First-principles data

DFT (PBEsol) run on NbAlC₂ (No. 166) finished: density of states within about 0.2 eV of the Fermi energy = 0.187 states/eV per atom, Fermi velocity averaged over the Fermi surface = 6.794 10⁵ m/s, Hill shear modulus = 139.3 GPa, Hill-averaged Young's modulus = 353.0 GPa, elastic stiffness coefficient c11 = 518.7 GPa, elastic stiffness coefficient c12 = 132.1 GPa
DFT (PBE) run on AlB2-type vanadium diboride (No. 191), +4.5% shear deformation between [0001] and [11-20] finished: density of states within about 0.2 eV of the Fermi energy = 0.394 states/eV per atom, Fermi velocity averaged over the Fermi surface = 4.978 10⁵ m/s, intraband plasma frequency ω_p (isotropic average) = 6.122 eV, direction-averaged ρλ = 7.118 10⁻¹⁶ Ω m²
r2SCAN meta-GGA run on HfTaZr₂N₄ (No. 187) finished: density of states within about 0.2 eV of the Fermi energy = 0.354 states/eV per atom, Hill shear modulus = 168.6 GPa, Hill-averaged Young's modulus = 422.4 GPa, elastic stiffness coefficient c11 = 548.0 GPa, elastic stiffness coefficient c12 = 156.2 GPa, elastic stiffness coefficient c13 = 147.7 GPa
DFT (PBEsol) run on TiWN (P3m1) finished: density of states within about 0.2 eV of the Fermi energy = 0.396 states/eV per atom, Fermi velocity averaged over the Fermi surface = 5.469 10⁵ m/s, Hill shear modulus = 144.3 GPa, Hill-averaged Young's modulus = 368.4 GPa, elastic stiffness coefficient c11 = 491.4 GPa, elastic stiffness coefficient c12 = 127.1 GPa
DFT (PBEsol) run on A15 AuV₃ (No. 223) finished: density of states within about 0.2 eV of the Fermi energy = 1.760 states/eV per atom
r2SCAN meta-GGA run on Cu3Au-type Cu₃Pd, (001)-plane biaxial strain: -0.8% finished: density of states within about 0.2 eV of the Fermi energy = 0.354 states/eV per atom, intraband plasma frequency ω_p (isotropic average) = 7.179 eV, ω_p (basal plane) = 7.205 eV, Drude plasma energy ħω_p along the c axis = 7.129 eV, direction-averaged ρλ = 8.065 10⁻¹⁶ Ω m², in-plane ρλ product = 8.134 10⁻¹⁶ Ω m²
DFT (PBE) run on breithauptite (nickel antimonide) finished: density of states within about 0.2 eV of the Fermi energy = 0.572 states/eV per atom, Fermi velocity averaged over the Fermi surface = 6.131 10⁵ m/s
r2SCAN meta-GGA run on δ-Al3Ni2 (P-3m1), at 4 GPa finished: density of states within about 0.2 eV of the Fermi energy = 0.231 states/eV per atom, intraband plasma frequency ω_p (isotropic average) = 5.448 eV, ω_p (basal plane) = 5.860 eV, Drude plasma energy ħω_p along the c axis = 4.512 eV, direction-averaged ρλ = 14.04 10⁻¹⁶ Ω m², in-plane ρλ product = 12.09 10⁻¹⁶ Ω m²
AM05 run on SnPdCu₂ (No. 225) finished: density of states within about 0.2 eV of the Fermi energy = 0.332 states/eV per atom, Fermi velocity averaged over the Fermi surface = 9.728 10⁵ m/s
DFT (PBEsol) run on TiNbCN (Pmm2) finished: density of states within about 0.2 eV of the Fermi energy = 0.785 states/eV per atom, Fermi velocity averaged over the Fermi surface = 2.586 10⁵ m/s, Hill shear modulus = 122.0 GPa, Hill-averaged Young's modulus = 318.1 GPa, intraband plasma frequency ω_p (isotropic average) = 3.995 eV, direction-averaged ρλ = 9.375 10⁻¹⁶ Ω m² [measured: TiNbCN (alloy, Fm-3m): Young's modulus = 460 GPa (sound velocity)]
DFT-LDA run on Pt2Si (I4/mmm), -0.5% biaxial strain in the (001) plane finished: density of states within about 0.2 eV of the Fermi energy = 0.239 states/eV per atom, Fermi velocity averaged over the Fermi surface = 10.91 10⁵ m/s, E_strain = 0.886 meV/atom, mean in-plane stress (negative in compression) = -1.908 GPa
DFT-LDA run on VTaC₂ (No. 187) finished: density of states within about 0.2 eV of the Fermi energy = 0.561 states/eV per atom, Fermi velocity averaged over the Fermi surface = 4.543 10⁵ m/s